Simulation summary

Hg2CdTe3 (space group Cc) | r2SCAN with spin–orbit coupling (remark: The undoped crystal's own electrons and holes change the coefficient by 10 μV/K or more up to 10¹⁹ per cm³ at 300 K, up to 10¹⁹ at 600 K and up to 10²⁰ at 900 K, and the second set's often at heavier doping and lower temperature too. Those values, of which some even have their sign reversed, hang on the gap, and on giving electrons and holes the same relaxation time. r2SCAN can close a real gap. HSE06 gives these bands a gap of 0.18 eV) | undoped Seebeck coefficient with scattering by density of states (300 K) -47 μV/K | undoped Seebeck coefficient with scattering by density of states (600 K) -41 μV/K | undoped Seebeck coefficient with scattering by density of states (900 K) -38 μV/K
CoGeTe3 (space group R-3), at a temperature of 600 K | r2SCAN+rVV10 | lattice thermal conductivity within one 100 nm grain (a) 4.0 W/(m K) | lattice thermal conductivity within one 100 nm grain (b) 4.0 W/(m K) | lattice thermal conductivity within one 100 nm grain (c) 0.46 W/(m K)
silicon(IV) sulfide (space group C2) | r2SCAN+rVV10 | volume 25 Å³/atom; vs measured: SiS2 (I-42d): volume 21.34 Å³/atom (diffraction)
Tl2MnBr3Cl (space group Immm) | r2SCAN+U+rVV10 | field gradient Vzz (Tl) -5.09 ×10²¹ V/m² | field gradient's asymmetry (Tl) 0.53 | field gradient Vzz (Mn) -1.19 ×10²¹ V/m² | field gradient's asymmetry (Mn) 0.53 | quadrupole coupling size (Mn) 9.52 MHz | highest NQR line (Mn) 2.72 MHz
Ag4Br2Cl2F (space group C2/m) | r2SCAN | Curie temperature 39 K | mean field temperature 68 K | Curie Weiss temperature 59 K | magnon bandwidth 710 meV
Hf3TiRh2 (space group P4mm) | r2SCAN | electrons outside the atoms per formula unit 0.27
IrPTe (space group P213), at a temperature of 300 K | r2SCAN | lattice thermal conductivity 38 W/(m K) | isotopically pure lattice thermal conductivity 40 W/(m K) | lattice thermal conductivity in 100 nm grains 14 W/(m K) | lattice thermal diffusivity 19 mm²/s | isochoric heat capacity 2.00 MJ/(m³ K) | heat capacity weighted anharmonic linewidth percent of frequency 0.19
tavorite-type NaFe(SO4)F | r2SCAN+U | net moment 0.0 μB/atom
SrGeS2 (space group R-3m) | vdW-DF2 | lowest optical phonon at the zone centre (negative if imaginary) -61.62 cm⁻¹
Ag2SbAlSe4 (space group I-4) | PBEsol | hole mass (harmonic mean over directions) 0.534 m_e
Na3Pu2SnS6 (space group C2/m) | r2SCAN | nearest neighbours (Pu–S) 2.75 Å | nearest neighbours (Na–S) 2.88 Å | nearest neighbours (Sn–S) 2.88 Å
Sc6SbS4 (space group Cmcm) | r2SCAN | wavelength (dip in reflectance) 410 nm | reflectance (dip in reflectance) 20 %